Calculated properties

At the G0W0@r2SCAN level, KVO2(OH)2 (P212121) (start: r²SCAN) shows a smallest direct quasiparticle gap from G0W0 on top of r2SCAN of 6.78 eV and an E<sub>g</sub>,dir − E<sub>g</sub> (G0W0 on r2SCAN) of 0.03 eV. According to G0W0@r2SCAN, BeCN<sub>2</sub> (R-3m) has a smallest direct quasiparticle gap from G0W0 on top of r2SCAN of 6.47 eV and an E<sub>g</sub>,dir − E<sub>g</sub> (G0W0 on r2SCAN) of 0.33 eV. According to G0W0@r2SCAN, ZnMoO4 (P-1) (start: r²SCAN) has a smallest direct quasiparticle gap from G0W0 on top of r2SCAN of 6.23 eV and an E<sub>g</sub>,dir − E<sub>g</sub> (G0W0 on r2SCAN) of 0.04 eV. When it is measured, the optical gap is 3.96 eV (roughly, as the cut-off of a 2 mm thickness, at an unstated temperature, by optical transmission, on a single crystal). At the G0W0@r2SCAN level, In<sub>2</sub>Te<sub>5</sub> (diindium pentatelluride) (C2/m) (start: r²SCAN) shows a smallest direct quasiparticle gap from G0W0 on top of r2SCAN of 1.64 eV and an E<sub>g</sub>,dir − E<sub>g</sub> (G0W0 on r2SCAN) of 0.46 eV. At the G0W0@r2SCAN level, CdGa4Sb4Se (R3m) (start: r²SCAN) shows a smallest direct quasiparticle gap from G0W0 on top of r2SCAN of 0.62 eV and an E<sub>g</sub>,dir − E<sub>g</sub> (G0W0 on r2SCAN) of 0.00 eV. At the G0W0@r2SCAN level, LiDyOF<sub>2</sub> (Cmcm) (remark: 4f levels left out) shows a smallest direct quasiparticle gap from G0W0 on top of r2SCAN of 7.94 eV and an E<sub>g</sub>,dir − E<sub>g</sub> (G0W0 on r2SCAN) of 0.12 eV.